Computed values

## Ge4Ir6As4S9 (Cmc21)
r²SCAN results
magnetic moment: 0.00 μB per atom

## P3N3Cl3F3 (Cmc2_1)
r2SCAN+D4 results
density: 2.26 g/cm³
energy above competing phases: 20 meV/atom

## ordered MoS0.5SeTe0.5 (P3m1), ε_[0001] = -0.75%, uniaxial
PBE+D3(BJ) results
energy relative to the unstrained cell: 0.344 meV/atom
uniaxial stress, positive in tension: -0.534 GPa

## Fe2CrRuO6 (R3)
r2SCAN+U results
density: 5.86 g/cm³
energy above competing phases: 73 meV/atom

## InP with 10^17.05 magnesium dopant atoms per cubic centimetre, synthesized at 800 °C with the anion share set to 0.7
VASP (PBEsol) results
log10 of the holes per cm³: 17.03
acceptor level: 0.0331 eV
log10 of the solubility per cm³: 18.86
supersaturation: -0.449 eV

## HfN (P6_3/mmc), (10-10)-oriented surface, slab thickness = 5.4 Å
PBEsol results
surface energy: 2.32 J/m²

## wolframite-type NiMoO4 (P2/c)
r²SCAN results
volume: 10.5 Å³ per atom

## K4CaZnO4 (I222)
r²SCAN results
magnetic moment: 0.00 μB per atom

## Ho2S3 (C2/m)
r2SCAN+rVV10 results
remark: 4f levels left out
calculated least direct gap: 2.34 eV
measured: Ho2S3 (monoclinic, P21/m): band gap 2.58 eV

## Ti2CAl MAX phase
PBEsol results
density: 4.107 g/cm³
mean distance to the nearest neighbour: 2.285 Å
lattice constant a: 3.038 Å
lattice constant c: 13.64 Å
mean distance from the Al site to its 12 nearest neighbours: 2.954 Å
measured: density 4.11 g/cm³ (theoretical density from lattice parameters), a = 3.04 Å (Cr2AlC type)

## sphalerite-type CdSe, biaxially strained by -1% in the (001) plane
PBEsol results
volume: 28.0 Å³ per atom
measured: unstrained CdSe (P63mc): volume 28.05 Å³/atom (diffraction)

## Nb2ZnBi2 (Immm)
PBE results
magnetic moment: 0.00 μB per atom

## Cd2P3Cl (C2/c)
a calculation of effective masses (r2SCAN on HSE06's structure, without spin-orbit coupling) results
mean hole mass: 0.60 mₑ
density-of-states mass of the electrons: 0.61 mₑ
electron mass in the lightest direction: 0.31 mₑ
electron mass in the heaviest direction: 0.54 mₑ
electrons' distance to the next band at their edge: 1.29 eV
density-of-states mass of the holes: 0.91 mₑ

## GaS, sheet, two layers, turned 180°, S over Ga
PET-OMAD-S+D3(BJ) (machine-learned potential) results
binding energy of the two layers: 0.426 J/m²

## Ti2Sn (P6_3/mmc)
r²SCAN results
volume: 18.2 Å³ per atom
measured: volume 17.81 Å³/atom (diffraction)

## TiPS3 (R-3), 2D slab, 2 layers thick
LDA results
remark: doubtful
magnetic moment: 0.00 μB per atom